{"compound": "Rh3UB", "space_group": "Pm-3m, No. 221", "method": "r²SCAN", "net magnetic moment [μB/atom]": 0.43}
{"compound": "Hf3BN5", "space_group": "Pnma, No. 62", "method": "r²SCAN+rVV10", "net magnetic moment [μB/atom]": 0.00}
{"compound": "Ni3Ti", "space_group": "Pm-3m, No. 221", "system": "on the lattice of TiRh3", "method": "r²SCAN", "net magnetic moment [μB/atom]": 0.00}
{"compound": "VZnF6", "space_group": "P-1, No. 2", "method": "r²SCAN+U", "net magnetic moment [μB/atom]": 0.12}
{"compound": "dizinc titanate (Zn2TiO4)", "space_group": "I-42d, No. 122", "method": "r²SCAN", "net magnetic moment [μB/atom]": 0.00}
{"compound": "FeBiO4", "space_group": "I4_1md, No. 109", "method": "r²SCAN+U", "net magnetic moment [μB/atom]": 0.00}
{"compound": "AmAl2Si2O8", "space_group": "P-3c1, No. 165", "method": "r²SCAN", "net magnetic moment [μB/atom]": 0.54}
{"compound": "ScAsS", "space_group": "P4/nmm, No. 129", "method": "r²SCAN+rVV10", "net magnetic moment [μB/atom]": 0.00}
{"compound": "VRu2O4F2", "space_group": "Cmmm, No. 65", "method": "r²SCAN+U", "remark": "the magnetic order is undecided", "net magnetic moment [μB/atom]": 0.00}
{"compound": "double perovskite ReCa3O6", "method": "r²SCAN", "net magnetic moment [μB/atom]": 0.00}
{"compound": "Sb4MnSe8", "space_group": "R-3m, No. 166", "system": "+2.4% biaxial strain in the (0001) plane, other dimensions held", "method": "MS0", "net magnetic moment [μB/atom]": 0.31}
{"compound": "sanbornite (barium disilicate)", "method": "r²SCAN", "net magnetic moment [μB/atom]": 0.00}
{"compound": "FeScB2O6", "space_group": "R-3, No. 148", "method": "DSH", "remark": "not the ground state", "net magnetic moment [μB/atom]": 0.50}
{"compound": "MnGe4Te2", "space_group": "P-3m1, No. 164", "method": "r²SCAN+rVV10", "net magnetic moment [μB/atom]": 0.00}
{"compound": "Cd7Mg8SrO16", "space_group": "P-1, No. 2", "method": "r²SCANh", "net magnetic moment [μB/atom]": 0.00}
{"compound": "Ag3Ge2", "space_group": "C2/m", "method": "r²SCAN", "net magnetic moment [μB/atom]": 0.00}
{"compound": "V3Mg2S5", "space_group": "P-3m1, No. 164", "method": "r²SCAN", "net magnetic moment [μB/atom]": 0.00}
{"compound": "Cd8Zn23CrTe32", "space_group": "P-42m", "method": "r²SCAN+rVV10", "remark": "the magnetic order is undecided", "net magnetic moment [μB/atom]": 0.06}
{"compound": "perovskite strontium ferrate(IV)", "system": "spins up-up-down", "method": "PBEsol+SOC", "net magnetic moment [μB/atom]": 0.24, "expt.": "SrFeO3 (Pm-3m): saturation moment per atom = 0.7 μB (in a saturating field, 4 K, pulsed-field magnetization along [111])"}
{"compound": "FeRuSr2O6", "space_group": "C2/m, No. 12", "system": "-0.5% uniaxial strain along [100]", "method": "BEEF-vdW", "remark": "doubtful: the result may owe much to the strain of another method's geometry", "net magnetic moment [μB/atom]": 0.70}
{"compound": "PtCoMg4Ba2", "space_group": "Amm2, No. 38", "system": "1 + 1 superlattice", "method": "LDA (VWN)", "net magnetic moment [μB/atom]": 0.00}
{"compound": "molybdic anhydride (MoO3)", "space_group": "R3, No. 146", "method": "r²SCAN", "net magnetic moment [μB/atom]": 0.00}
{"compound": "Cu7Fe", "space_group": "I4/mmm", "method": "optB88-vdW", "net magnetic moment [μB/atom]": 0.00}
{"compound": "Ca3YCo8P8", "space_group": "P4/mmm", "method": "r²SCAN", "net magnetic moment [μB/atom]": 0.30}
{"compound": "GaCoV", "space_group": "P-62m, No. 189", "method": "r²SCAN", "net magnetic moment [μB/atom]": 0.00}
{"compound": "RuCu2KBr8", "space_group": "P-1, No. 2", "method": "r²SCAN+rVV10", "net magnetic moment [μB/atom]": 0.00}
{"compound": "Fe6MoTi5", "space_group": "Immm, No. 71", "system": "+3.6% uniaxial strain along [100]", "method": "GGA-PBEsol", "net magnetic moment [μB/atom]": 0.12}
{"compound": "In2CdMg3Gd2La", "space_group": "Amm2, No. 38", "method": "r²SCAN", "net magnetic moment [μB/atom]": 0.00}
{"compound": "Al2CoRh3Ni2", "space_group": "Fmmm", "method": "r²SCAN", "net magnetic moment [μB/atom]": 0.49}
{"compound": "MnRbAs2O7", "space_group": "P-1, No. 2", "method": "r²SCAN+U", "net magnetic moment [μB/atom]": 0.00}
{"compound": "Kochi's catalyst (Li2CuCl4)", "space_group": "C2/m, No. 12", "method": "r²SCAN+U", "net magnetic moment [μB/atom]": 0.00}
{"compound": "FePd6Cu2", "space_group": "C2/m", "method": "r²SCAN", "net magnetic moment [μB/atom]": 0.55}